Simulation summary

Compound & Symmetry & Case & Method & Remark & Result & observed \\
\hline
NaYSSe & R3m & - & HISS & - & lowest q = 0 optical phonon frequency ν_opt (minus sign if imaginary) 121.9 cm^-1 & - \\
hexagonal C2 Ge1 Nb4 Zn1 & No. 187 & - & r2SCAN & - & shear modulus 92.6 GPa; modulus of elasticity 237 GPa; transverse contraction ratio 0.28; theoretical density 7.66 g cm⁻³; bulk modulus (K) 180 GPa; AU 0.48 & - \\
La₂SiO₅ (100) (P2₁/c) covered by Sb (0001) (R3̄m) & - & - & r2SCAN+rVV10 & this method failed a lab check: work of separation & work of separation 0.379 J/m^2 & - \\
Sr6Cd2O & P21/c & - & r2SCAN+rVV10 & the magnetic order is undecided & magnetization M 0.0 μB per atom & - \\
tetragonal Ge10 Rh4 Tb5 & No. 127 & - & r2SCAN & - & average partial charge on terbium by Bader partitioning 1.59 e; average partial charge on rhodium by Bader partitioning -0.97 e; average partial charge on germanium by Bader partitioning -0.41 e & - \\
Mo (110) on top of V-terminated V₂AlC (0001) & - & - & r2SCAN+rVV10 & this method failed its lab check & work of separation 6.12 J/m^2; work of adhesion (capped at twice the metal surface energy) 6.12 J/m^2; contact angle (CA) 35 ° & - \\
BeS (100) (F4̄3m) covered by Ag (111) (Fm3̄m), lattice match 2 & - & - & r2SCAN+rVV10 & - & minimum distance across the interface d_min 2.41 angstrom; interface dipole -0.292 eV & - \\
Pr4Ga2O9 & P21/c & interstitial H & HSE06 & 4f levels left out & (+/-) CTL above the VBM 3.82 eV; (+/-) CTL below the CBM 1.33 eV & - \\
Mo3B2 & P4/mbm & (111) surface & r2SCAN & - & WF 4.8 eV & - \\
monoclinic Fe4 Mg1 Ni1 O8 & No. 12 & absolute temperature 600 K & r2SCAN+U & - & third-order force as a percentage of the second-order force for classical thermal displacements 23; percent of heat-carrying phonon scattering due to four-phonon processes 7; off-diagonal contribution to lattice thermal conductivity in percent 6 & - \\
orthorhombic Au1 La1 Si1 & No. 71 & - & HSE06 & - & computed energy gap 0.0 eV & - \\
molysite (FeCl₃) & No. 148 & absolute temperature 300 K & r2SCAN+U+rVV10 & - & heat-carrier mean free path (median) 22 nm; median group velocity vg of the heat carriers 2.3 km/s; median lifetime of the phonons responsible for heat conduction 7.8 ps & - \\
tetragonal C1 Cr2 & No. 140 & - & PBEsol & - & formation energy from the elements 0.0 eV per atom & - \\
TaFeIrZn & F-43m & - & r2SCAN & - & σ_abs/V for a small spherical nanoparticle in water at λ = 400–700 nm 9.7 μm²/μm³; σ_abs/V for a small spherical nanoparticle in water at λ = 700–1350 nm 5.7 μm²/μm³ & - \\
Cu3As2 & C2/m & - & r2SCAN+rVV10 & - & formation energy from the elements 0.0 eV per atom & - \\
monoclinic F4 K1 Sc1 & No. 12 & - & r2SCAN shifted to the HSE06 gap & - & long-wavelength limit of the optical refractive index n∞ 1.41; high-frequency dielectric constant 2.00; n(589 nm) 1.42; birefringence in the long-wavelength limit 0.027; birefringence at 589 nm 0.028; Abbe number 86 & - \\
orthorhombic Ni1 Pt1 Rh1 Sc1 & No. 47 & - & r2SCAN with spin–orbit coupling & - & m_orb(Pt) for M ∥ c 0.048 μB; Pt orbital moment for magnetization along the b axis 0.035 μB & - \\
orthorhombic Ba3 P4 & No. 43 & - & r2SCAN with spin–orbit coupling & The undoped crystal's own electrons and holes change the coefficient by 10 μV/K or more up to 10¹⁸ per cm³ at 600 K and up to 10¹⁹ at 900 K, and the second set's often at heavier doping and lower temperature too. Those values, of which some even have their sign reversed, hang on the gap, and on giving electrons and holes the same relaxation time. r2SCAN usually makes a gap too narrow. HSE06 gives these bands a gap of 1.09 eV & Seebeck coefficient Sa of the undoped material at 300 K -383 uV/K; Seebeck coefficient Sa of the undoped material at 600 K -143 uV/K; Seebeck coefficient Sa of the undoped material at 900 K -63 uV/K; intrinsic Seebeck coefficient along the b axis at 600 K -212 uV/K; intrinsic Seebeck coefficient along the b axis at 900 K -297 uV/K & - \\
monoclinic In1 Li2 S4 Sc1 & No. 10 & - & r2SCAN & - & average partial charge on lithium by Bader partitioning 0.91 e; average partial charge on scandium by Bader partitioning 1.90 e; average partial charge on indium by Bader partitioning 1.47 e; average partial charge on sulfur by Bader partitioning -1.30 e & - \\
rhombohedral Hg1 O6 Rb2 Se2 & No. 166 & - & r2SCAN & - & formation energy relative to the convex hull 10 meV per atom; energy of cohesion 3.39 eV per atom; theoretical density 5.37 g cm⁻³; formation energy with SOC -1.199 eV per atom & - \\
hexagonal C2 Ga1 Ge1 V4 & No. 187 & - & PET-MAD-S 1.6 (machine-learned potential) & - & K0 153 GPa & - \\
YSe (100) (Fm3̄m) contact to Sb₂S₃ (100) (Pnma) & - & - & r2SCAN+rVV10 with HSE06 band edges & this method failed a lab check: a barrier's change between two metals on one substrate & n-type Schottky barrier height 0.303 eV; p-type Schottky barrier height 1.48 eV & - \\
monoclinic Si24 Ta11 W1 & No. 5 & - & PBEsol & - & theoretical density 9.24 g cm⁻³; ΔE vs. competing phases 7 meV per atom; total DOS at the Fermi energy 0.39 per eV per atom & - \\
monoclinic C3 Ti2 W2 & No. 12 & - & PBEsol & - & cell volume per atom 11 Å³/atom & - \\
trigonal La1 Mg2 Si2 & No. 164 & - & optB88-vdW & - & density of states N(E) averaged over approximately EF ± 0.2 eV 0.614 states/eV per atom & - \\
rhombohedral ordered BiSbTe₁.₅Se₁.₅ & No. 160 & - & r2SCAN+rVV10 & - & magnetization M 0.0 μB per atom & - \\
Pd3Ge4 & R-3m & - & r2SCAN & metallic, and in good metals electrons carry most of the heat & B/G 4.01; compressional wave velocity 4.41 km/s; transverse acoustic velocity 1.91 km/s; average sound velocity 2.16 km/s; Debye temperature (ΘD) 248 K; theoretical minimum κL 0.68 W/m·K & - \\
tetragonal Au1 Bi2 Ce1 & No. 129 & - & r2SCAN+rVV10 & - & maximum sphere-projected spin moment 0.99 μB & ordered moment 2.3 μB (tetragonal P4/nmm, single crystal, for Ce, 2.8 K, neutron diffraction) \\
hexagonal Fe1 Ge3 Mn5 & No. 193 & - & r2SCAN & - & K0 93 GPa & - \\
bixbyite In₂O₃ & No. 206 & Mo_In, Wyckoff position 24d at (0.28, 0, 0.25) & r2SCAN with HSE06 band edges & further charges may be stable & number of unpaired electrons in the +3 charge state 0.00; number of unpaired electrons in the +2 charge state 1 & - \\
yellow InCl & - & - & r2SCAN+D4 & - & formation energy from the elements -1.0 eV per atom & formation enthalpy -186.2 kJ/mol (cubic, 298 K) \\
orthorhombic In4 O6 Sr1 & No. 63 & - & r2SCAN & - & smallest principal value of ħω_p 0.76 eV; ratio of the two largest principal plasma energies (smaller/larger) 0.55; fraction of incident solar radiation absorbed by a flat surface 69 %; daylight transmittance at a film thickness of 10 nm 79 %; localized surface plasmon resonance quality factor −ε1/ε2 at 633 nm 0.06; spectral reflectance at 633 nm 33 % & - \\